formula & symmetry & system & functional & remark & result & experiment \\
\hline
Ca₅Pd₄ & Pnma, no. 62 & - & r2SCAN & - & mean atoms-in-molecules (AIM) charge on Ca 1.32 e; mean atoms-in-molecules (AIM) charge on Pd -1.65 e & - \\
B₄Cr₃Si & Pmmm, no. 47 & - & r2SCAN & - & 11 component of the elastic stiffness tensor in Voigt notation 467 GPa; 12 component of the elastic stiffness tensor in Voigt notation 130 GPa; 13 component of the elastic stiffness tensor in Voigt notation 147 GPa; 22 component of the elastic stiffness tensor in Voigt notation 581 GPa; 23 component of the elastic stiffness tensor in Voigt notation 134 GPa; 33 component of the elastic stiffness tensor in Voigt notation 605 GPa & - \\
NbAs₂ (201̄)/CdTe (110) stack & - & - & r²SCAN+rVV10 & this method failed a lab check: work of separation & interface separation energy 0.606 J/m² & - \\
O₄PbU & Pbcm, no. 57 & U_Pb & r²SCAN with HSE06 band edges & further charges may be stable & unpaired electron number in the q = +4 state 0.00; unpaired electron number in the q = +3 state 1; unpaired electron number in the q = +2 state 2; unpaired electron number in the q = +1 state 3; unpaired electron number in the q = -1 state 5; unpaired electron number in the q = -2 state 6 & - \\
CuHgNaS₄Sn & I4̄, no. 82 & - & PBEsol & - & formation energy per atom -0.49 eV atom⁻¹ & - \\
BaLa₂O₅Zn & I4/mcm, no. 140 & N_O, 16l Wyckoff site, x = 0.15, y = 0.65, z = 0.37 & DD-RSH-CAM & further charges may be stable & E(3+/2+) - E_VBM 1.71 eV; E_CBM - E(3+/2+) 4.08 eV; E(2+/0) - E_VBM 1.97 eV; E_CBM - E(2+/0) 3.81 eV; E(0/1−) - E_VBM 2.64 eV; E_CBM - E(0/1−) 3.14 eV & - \\
Ga₁₂W & Im3̄, no. 204 & - & r2SCAN & doubtful & formation energy per atom 0.00 eV atom⁻¹ & - \\
Bi₂O₂Se & I4/mmm, no. 139 & uniaxial strain ∥ [100]: -0.75% & HSE06 & - & m_e* 0.19 m_0 & unstrained Bi2O2Se (tetragonal anti-ThCr2Si2 type, I4/mmm): electron mass = 0.17 m_e (single crystal, in the basal plane, Shubnikov-de Haas) \\
(100) Co₄GaMn₃ surface & I4/mmm, no. 139 & slab thickness = 9.9 Å & r2SCAN & - & vacuum work function 4.50 eV & - \\
Al2NP & Pmn21 & +2% biaxial strain in the (001) plane & PBEsol & doubtful: the gap is so narrow that the bands may be crossed or inverted & calculated band gap E_g 0.10 eV & - \\
Co₄Ge₆Sr & I4̄2m, no. 121 & - & r2SCAN & - & 11 component of the elastic stiffness tensor in Voigt notation 249 GPa; 12 component of the elastic stiffness tensor in Voigt notation 49.5 GPa; 13 component of the elastic stiffness tensor in Voigt notation 72.5 GPa; 33 component of the elastic stiffness tensor in Voigt notation 275 GPa; 44 component of the elastic stiffness tensor in Voigt notation 87.0 GPa; 66 component of the elastic stiffness tensor in Voigt notation 18.3 GPa & - \\
Ga2Al4P3As3 & Pm & -1.5% biaxial strain in the (001) plane, other dimensions held & PBEsol & - & direction-averaged hole mass m_h (harmonic mean) 0.258 m_0; strain energy per atom 6.213 meV per atom; mean in-plane normal stress in the tension-positive convention -3.105 GPa & - \\
Ta3RuRh2 & P4/mmm & - & r2SCAN & - & Ta 5d orbital occupancy per atom 3.8; band center ε_5d − E_F of occupied Ta states -2.86 eV; Ru 4d orbital occupancy per atom 7.3; band center ε_4d − E_F of occupied Ru states -3.03 eV; Rh 4d orbital occupancy per atom 8.2; band center ε_4d − E_F of occupied Rh states -3.27 eV & - \\
Cr₂F₁₃K₃V₂ & I4/mmm, no. 139 & - & r2SCAN & - & D_calc 3.69 g/cm^3; energy relative to competing phases 91 meV per atom; E_coh per atom 4.56 eV atom⁻¹; DOS(E_F) 0.13 per eV per atom & - \\
AlCuPtSc & F4̄3m, no. 216 & - & r2SCAN & - & volume per atom 15.4 Å³ per atom & - \\
(100) half-Heusler PdSbY surface & - & - & r2SCAN & - & surface energy γ 1.11 J/m² & - \\
Sr7Bi2F10 & I4/mmm & (103) surface & r2SCAN & - & vacuum work function 2.40 eV & - \\
Sn5SSe4 & C2/m & at 6 GPa & PBEsol & - & R(589 nm) 67.34 %; n at 589 nm 4.552; k (589 nm) 4.992; n at 193 nm 1.080; k (193 nm) 1.873 & - \\
cubic Ge₂In₂O₇ & - & - & r2SCAN & - & ε_s 19.8 & - \\
HfS₂ & R3̄m, no. 166 & 300 K & r²SCAN+rVV10 & - & median group speed of heat-carrying modes in the direction of best heat conduction 2.6 km s⁻¹; median τ of heat-carrying phonons along the κ_max direction 18 ps & - \\
Co₃La₂ & Fdd2, no. 43 & - & r2SCAN & - & g(E_F) 0.46 per eV per atom & - \\
BiCoLa₄ & C2/c, no. 15 & - & r2SCAN & - & ε_2^inter(3 eV) 15; ε_2^inter(5 eV) 6.2 & - \\
(221) PaPb₃ surface & Pm3̄m, no. 221 & - & r2SCAN & - & vacuum work function 3.81 eV & - \\
Al₄As₄SeZn & R3m, no. 160 & - & HSE06 & - & high-frequency dielectric constant ε_∞ 7.75; RI 2.78; refractive index anisotropy (Δn) 0.009; reflectance in the transparent region below the gap 0.222; electronic contribution to the polarizability 37.8 Å³ per formula unit & - \\
LaPtBi2 & P4/nmm & - & r²SCAN+rVV10 & - & plasma energy ħω_p 4.45 eV; square root of the mean-square Fermi velocity 5.32 ×10⁵ m/s; ρ_0 × λ 15.1 ×10⁻¹⁶ Ω m²; lowest free-carrier plasma energy 3.04 eV; maximum plasma frequency 5.01 eV; product of resistivity and electron mean free path along the most favourable axis 12.1 ×10⁻¹⁶ Ω m² & - \\
Ag₆Mg₉Sb₈ & F4̄3m, no. 216 & - & r2SCAN & - & bulk modulus K 50 GPa & - \\
Au & - & (111) in-plane biaxial strain of +1.5% & HSEsol & - & calculated band gap E_g 0.00 eV & unstrained Au (Fm-3m): band gap = 0 eV (a metal, no gap) \\
Mg₄NiSr & Pmma, no. 51 & - & r2SCAN & - & electric field gradient (EFG) V_zz at strontium nuclei 2.66 ×10²¹ V/m²; strontium electric field gradient (EFG) asymmetry parameter 0.65; modulus of the strontium nuclear quadrupole coupling e²Qq/h 19.6 MHz; highest NQR transition frequency for Sr 3.15 MHz; electric field gradient (EFG) V_zz at nickel nuclei -1.38 ×10²¹ V/m²; nickel electric field gradient (EFG) asymmetry parameter 0.23 & - \\
Cu2AuTaTe4 & P-42m & - & r²SCAN+rVV10 & - & shear modulus G 22 GPa; modulus of elasticity in tension 56 GPa & - \\
Mg₃O₈V₂ & Cmce, no. 64 & - & DD-r²SCANH & - & calculated band gap E_g 6.31 eV & optical gap = 3.85 eV (fundamental absorption boundary, optical absorption) \\
(101) FPRaZn surface & P4/nmm, no. 129 & slab thickness = 7.6 Å & HSE06 & - & calculated smallest direct gap 1.812 eV & - \\
Ag₂SbSn & C2/m, no. 12 & - & r2SCAN & - & volume per atom 22.8 Å³ per atom & - \\